{"compound": "TiTaNiAl5", "space_group": "Pmm2", "method": "DFT-r2SCAN", "formation energy from the elements [eV/atom]": -0.42}
{"compound": "Zr₂Co₃Ru", "space_group": "P6₃/mmc, no. 194", "method": "DFT-r2SCAN", "elastic modulus c11 [GPa]": 252, "elastic modulus c12 [GPa]": 181, "elastic modulus c13 [GPa]": 128, "elastic modulus c33 [GPa]": 199, "elastic modulus c44 [GPa]": 41.3}
{"compound": "Pb₄CdSe₂Te₃", "space_group": "I4mm, no. 107", "method": "DFT-HSE06", "formation energy from the elements [eV/atom]": -0.48}
{"compound": "AgAl₅Se₈", "space_group": "P4̄2m, no. 111", "method": "r2SCAN+SOC", "intrinsic electrical conductivity in the a direction divided by the relaxation time at 900 K [×10¹⁸ per Ω m s]": 0.00016, "intrinsic electrical conductivity in the c direction divided by the relaxation time at 900 K [×10¹⁸ per Ω m s]": 3.9e-05}
{"compound": "MoIr₂Pt", "space_group": "Ama2, no. 40", "method": "DFT-r2SCAN", "interband imaginary permittivity ε″ at 3 eV": 37, "interband imaginary permittivity ε″ at 5 eV": 9.7}
{"compound": "Y₃Os", "space_group": "Pnma, no. 62", "method": "DFT-r2SCAN", "B0 [GPa]": 67}
{"compound": "TeAsI", "space_group": "C2, no. 5", "method": "rev-vdW-DF2", "ΔE relative to the P21/m configuration [meV/atom]": 79.26}
{"compound": "hexagonal lithium iodate", "system": "structure from r2SCAN relaxation", "method": "r2SCAN with independent particles and G0W0's gap", "clamped-ion dielectric permittivity ε(∞)": 3.42, "experiment": "electronic permittivity 3.06 (along c, measured optical dielectric tensor)"}
{"compound": "KBa₂IO₆", "space_group": "R3̄, no. 148", "method": "DFT-r2SCAN", "electron DOS effective mass [m₀]": 0.64, "effective density of states in the conduction band at 300 K [cm^-3]": 1.3e+19, "spacing of the two lowest CBs [eV]": 2.12, "hole effective mass [m₀]": 4.2, "hole DOS effective mass [m₀]": 9.0, "VB effective density of states at 300 K [cm^-3]": 6.8e+20}
{"compound": "GaTi2S4", "space_group": "Fd-3m", "method": "DFT-r2SCAN", "Bader partial charge averaged over Ga sites [e]": 1.29, "Bader partial charge averaged over Ti sites [e]": 1.64, "Bader partial charge averaged over S sites [e]": -1.14}
{"compound": "Bi2Pd3RhO8", "space_group": "P-1", "method": "DFT-r2SCAN", "elastic modulus c44 [GPa]": 69.9, "elastic modulus c55 [GPa]": 59.1, "elastic modulus c66 [GPa]": 54.2, "elastic modulus c14 [GPa]": 15.0, "elastic modulus c15 [GPa]": -14.0, "elastic modulus c16 [GPa]": 4.1}
{"compound": "AgOF", "space_group": "P-1", "system": "(11-1) surface, ending in AgOF over AgOF, from the bulk band edges", "method": "DFT-r2SCAN", "VBM depth below vacuum [eV]": 5.56}
{"compound": "indium antimonate", "space_group": "P2₁/c, no. 14", "system": "Sb_{In}", "method": "DFT-HSE06", "remark": "further charges may be stable", "(2+/+) thermodynamic transition level above the valence band edge [eV]": 2.64, "(2+/+) thermodynamic transition level below the conduction band edge [eV]": 0.10, "(+/0) thermodynamic transition level above the valence band edge [eV]": 2.71, "(+/0) thermodynamic transition level below the conduction band edge [eV]": 0.02}
{"compound": "ZnMnTi(PO₄)₃", "space_group": "Cc, no. 9", "method": "r2SCAN+U", "one-dimensional rms displacement of Zn atoms at 298 K [Å]": 0.131, "one-dimensional rms displacement of Mn atoms at 298 K [Å]": 0.075, "one-dimensional rms displacement of Ti atoms at 298 K [Å]": 0.072, "one-dimensional rms displacement of P atoms at 298 K [Å]": 0.074, "one-dimensional rms displacement of O atoms at 298 K [Å]": 0.105}
{"compound": "C17H17O5P", "space_group": "P21", "method": "r2SCAN+rVV10", "average volume per atom [Å³ per atom]": 9.5}
{"compound": "MnPd₅Cu₄", "space_group": "P4/mmm, no. 123", "method": "DFT-r2SCAN", "B0 [GPa]": 167}
{"compound": "Sr₃Ca₄Zn", "space_group": "P4/mmm, no. 123", "method": "DFT-r2SCAN", "Zn local moment [μ_B]": 0.09}
{"compound": "CrSnAsO6", "space_group": "P42nm", "method": "r2SCAN+U", "average volume per atom [Å³ per atom]": 10.3}
{"compound": "C13H16N2O4", "space_group": "P-1", "method": "r2SCAN+rVV10", "mean C Bader volume [Å³]": 8.9, "mean H Bader volume [Å³]": 6.5, "mean O Bader volume [Å³]": 15.2, "mean N Bader volume [Å³]": 12.3}
{"compound": "calcium monocarbide", "space_group": "C2/m, no. 12", "method": "r2SCAN+rVV10", "ε′(633 nm)": -1.8, "absorptive part ε2 of the complex permittivity for 633 nm light": 4.0}
{"compound": "RuPtNiAl3", "space_group": "P4mm", "system": "(110) surface, 8.6 Å film", "method": "DFT-HSE06", "work function Φ [eV]": 4.91}
{"compound": "CaNiCu₂", "space_group": "R3̄m, no. 166", "method": "DFT-r2SCAN", "DOS at the Fermi level [per eV per atom]": 0.43}
{"compound": "BaYPdSe₃", "space_group": "Pnma, no. 62", "method": "DFT-HSE06", "calculated energy gap [eV]": 0.00}
{"compound": "ScGa", "space_group": "I41/amd", "method": "DFT-r2SCAN", "formation energy from the elements [eV/atom]": -0.68}